Calculated properties

Calculations on holes in CuAlTeS (Cc) with r2SCAN + spin-orbit coupling yield a highest power factor normalised by the relaxation time at room temperature with a Seebeck coefficient of magnitude no less than 100 microvolts per K of 4.3 ×10¹⁰ W/(m K² s). With r²SCAN, we obtain for Hg2Mg4SeTe5 (P3m1) (-1.6% uniaxial strain along [11-20]) a mean atomic volume of 33 A^3/atom. With r²SCAN, we obtain for Li2MgBr4 (Cmmm) a computed band gap Eg of 5.4 eV. Calculations on triclinic U2Np3O10 (P-1) with r2SCAN+U shifted to the HSE06 gap yield a computed absorption onset energy minus bandgap of 0.17 eV, a direct optical absorption onset E_onset at 10 μm⁻¹ of 2.19 eV, a 589 nm absorption coefficient due to k-conserving transitions of 6.4 per μm and a limiting efficiency of a 0.5-micrometre-thick solar cell based on the direct absorption spectrum of 20.7 %. Calculations on tetragonal ordered Hf0.2Ti0.8Mn (P4/mmm) with r²SCAN yield a lightness (L*) of 71, a CIELAB red-green coordinate a* of 3, a colour coordinate b* of -2 and a chroma C* of 4. Calculations on orthorhombic RhPd14Pt (Amm2) with r2SCAN + spin-orbit coupling yield a spin magnetization of 0.40 T. With r²SCAN, we obtain for orthorhombic Gd2GeB2O8 (Pbcn) a largest spin magnetic moment in an atom-centered sphere of 6.86 Bohr magnetons and a stabilization energy of the best altermagnetic state over the best competing magnetic state of -0.2 meV per magnetic atom. With r2SCAN+rVV10, we obtain for tetragonal Cs5CuPoO2 (P4/mmm) a principal component of the electric field gradient at the oxygen site of 5.70 ×10²¹ V/m², an EFG asymmetry parameter η at the O site of 0.00, a magnitude of e²qQ/h at the O site of 3.53 MHz and a highest NQR transition frequency for O of 1.06 MHz. With r2SCAN+rVV10, we obtain for monoclinic BaAu2Bi2 (P2_1/m) a bulk modulus B0 of 64 GPa. With RPA@r2SCAN, we obtain for monoclinic OsRuN4 (P2/m) (periodic 1/1 multilayer) an E_f of 0.5 eV atom⁻¹. Calculations on orthorhombic Ca2LaAg (Cmcm) with r²SCAN yield a crystal binding energy relative to isolated atoms of 2.86 eV atom⁻¹ and a D_calc of 3.96 g/cm3. Calculations on Ce3AlC (Pm-3m) with r²SCAN yield an average second-order on-site IFC of Ce atoms of 83 N/m, an average second-order on-site IFC of Al atoms of 44 N/m and an average second-order on-site IFC of C atoms of 67 N/m. Calculations on triclinic Mg(AsF6)2 (P-1) with r2SCAN+rVV10 yield an rms displacement u_rms of F along [100] at T = 298 K of 0.130 Å, an rms displacement of F along the b axis at 298 K of 0.122 Å and a u_rms,∥c(F, 298 K) of 0.134 Å. Calculations on trigonal Na2LiRhH6 (P-3m1) with LDA yield a bulk modulus B0 of 21 GPa. Calculations on tetragonal VWCr (I4mm) with r²SCAN yield an E_f of 0.0 eV atom⁻¹. Experimentally, SiO2 (P3121) has a volume of 12.58 Å³/atom (diffraction). Calculations on orthorhombic SiO2 (Pnma) with optPBE-vdW yield a mean atomic volume of 9 A^3/atom. With LDA, we obtain for tetragonal Rb4KAgTe2H2 (I4/mmm) an average electron effective mass of 0.32 m_e. With r²SCAN, we obtain for tetragonal Ni5CuSb2 (I4/mmm) a reflectance at 450 nm of 44 %, a reflectance at 550 nm of 53 %, a reflectance at 633 nm of 60 % and a reflectance at 650 nm of 61 %. With r²SCAN, we obtain for Cd2Zn3S3Se2 (R-3m) a density of states within about 0.2 eV of the Fermi energy of 0.109 states/eV per atom. Calculations on monoclinic B2S2O9 (C2) (P = 3 GPa) with HSE06+D3 yield an average electron effective mass of 0.60 m_e. Calculations on trigonal HfSn2S4Se2 (P-3m1) with HSE12s yield a computed smallest direct gap of 2.007 eV. With r²SCAN, we obtain for triclinic CuV2O6 (P-1) (remark: without LO-TO splitting) an ω_max(Γ) of 960 cm⁻¹. Calculations on tetragonal Cs3ZnH5 (I4/mcm) with r²SCAN yield a static k value of 8. Calculations on rhombohedral Fe2Sb3 (R-3c) with r²SCAN yield a logarithmic derivative of the magnetic moment with respect to volume of 1.28 and a bulk modulus (K) of 68.9 GPa. With HSE06, we obtain for monoclinic Y2MgHfO6 (P2_1/c) an optical permittivity ε_opt of 3.84, a refractive index of 1.96, a refractive index anisotropy (Δn) of 0.049, an optical reflectivity at photon energies below Eg of 0.105 and an electronic polarizability volume of 14.1 Å³ per formula unit. Calculations on a mercury antisite on the silver site (Hg(Ag)) in monoclinic Ag2HgGeS4 (Pc) (Wyck. 2a, frac. coords. 0.23 0.32 0.75, most defect-favoring growth limit) with r2SCAN with HSE06 band edges yield a formation energy with the Fermi level at midgap of -0.06 eV. Calculations on monoclinic Na8MgIn6TiS16 (P2/m) with HSE06 yield a computed band gap Eg of 1.7 eV. Calculations on IrAu2Sn6 (Immm) with r²SCAN yield a ρλ figure of merit along the worst transport axis of 15.6 ×10⁻¹⁶ Ω m². Calculations on cubic Pt7Ge (Fm-3m) with r²SCAN yield a reflectance at 450 nm of 62 %, a reflectance at 550 nm of 63 %, a reflectance at 633 nm of 64 % and a reflectance at 650 nm of 65 %. With LDA, we obtain for trigonal ScInSe2 (P-3m1) an E_f of -1.2 eV atom⁻¹. Calculations on tetragonal CaNi4P3 (P4/mmm) with r²SCAN yield a bulk modulus B0 of 145 GPa. Calculations on monoclinic Ga2Si2O7 (P2_1/c) with r²SCAN yield an average electron effective mass of 0.41 m_e.